Computed values

HfAgGa2 (P4/mmm); DFT-r2SCAN; energy of formation -0.31 eV/atom
TlCuS (P4/nmm); r2SCAN+rVV10; energy of formation -0.37 eV/atom; vs expt.: formation enthalpy = -88.31 kJ/mol (298 K, EMF of cells with a Cu+ solid electrolyte)
Fr2NaAsBr6 (Fm-3m); r2SCAN+rVV10; energy of formation -1.39 eV/atom
NiAs-type BeTe (P6_3/mmc); DFT-r2SCAN; energy of formation 0.10 eV/atom
Mg2PdO4 (Imma); DFT-r2SCAN; energy of formation -1.94 eV/atom
Mo3TiC2Ge2 (P3m1); DFT-HSE06; energy of formation -0.33 eV/atom
ScTlGeCl6 (P312); DFT (LDA); energy of formation -1.61 eV/atom
La8Si5Bi (I-4); DFT-r2SCAN; energy of formation -0.82 eV/atom
Fe6Al3V2Si (Cmmm); DFT-PBEsol; energy of formation -0.52 eV/atom
Zr2RuGe2 (P4/mbm); DFT-HSE06; energy of formation -0.91 eV/atom
DyAs (Fm-3m); rev-vdW-DF2; energy of formation -1.60 eV/atom; vs expt.: formation enthalpy = -78.1 kcal/mol (NaCl structure)
Y2FeAlC (P4/mmm); DFT-r2SCAN; energy of formation -0.36 eV/atom
Zr3Ti3Sn2P (P-62m); PET-OMat-S (machine-learned potential); energy of formation -0.74 eV/atom
BeMn3O4 (P-43m); r2SCAN+U; energy of formation -2.16 eV/atom
Ti3VSb2(PO4)6 (R3); r2SCAN+U; energy of formation -2.51 eV/atom
FeAlGe (P4/nmm); DFT-HSE06; energy of formation 0.13 eV/atom
tetragonal V5Si3; DFT-r2SCAN; energy of formation -0.62 eV/atom; vs expt.: formation enthalpy = -393 kJ/mol (298 K)
inverse Heusler Fe2CrGa; DFT-r2SCAN; energy of formation 0.00 eV/atom
RbCu2RhCl8 (P-3); r2SCAN+rVV10; energy of formation -1.04 eV/atom
TiTaNi (Fmmm); DFT-r2SCAN; energy of formation -0.26 eV/atom
KAuH3 (I4/mmm); RPA@r2SCAN; energy of formation -0.12 eV/atom
Tl2PuI4Br2 (P-1); r2SCAN+U; energy of formation -1.10 eV/atom
Al2W3O12 (Pbcn); DFT-r2SCAN; energy of formation -2.60 eV/atom
chalcopyrite CdSnAs2 (I-42d); DFT (LDA); energy of formation -0.08 eV/atom; vs expt.: formation enthalpy = -0.157 eV/atom
SmNiGe3 (Cmmm); DFT-r2SCAN; energy of formation -0.63 eV/atom
MnIrSn (F-43m); DFT-r2SCAN; energy of formation -0.33 eV/atom
CaY2BeO5 (Pna2_1); PBE0; energy of formation -3.34 eV/atom
Bi2O2Se (Immm); DFT-PBEsol; energy of formation -0.88 eV/atom; vs expt.: Bi2O2Se (I4/mmm): formation enthalpy = -438 kJ/mol (at 298 K, from decomposition pressures)
Sr3Ga2SnGe (Imm2); DFT-PBEsol; energy of formation -0.62 eV/atom
Zr6PdPt (I4/mmm); DFT-r2SCAN; energy of formation -0.46 eV/atom
Cs3In2Br9 (P63/mmc); r2SCAN+rVV10; energy of formation -1.54 eV/atom
MgNi2O3 (C2/c); optPBE-vdW (remark: not the ground state; doubtful: it includes the strain energy of another functional's geometry); energy of formation -1.49 eV/atom